| Element | Electron affinity (eV) |
|---|---|
| chlorine | 3.61 |
| argon | unbound |
| potassium | 0.50 |
| calcium | 0.025 |
| scandium | 0.18 |
| titanium | 0.076 |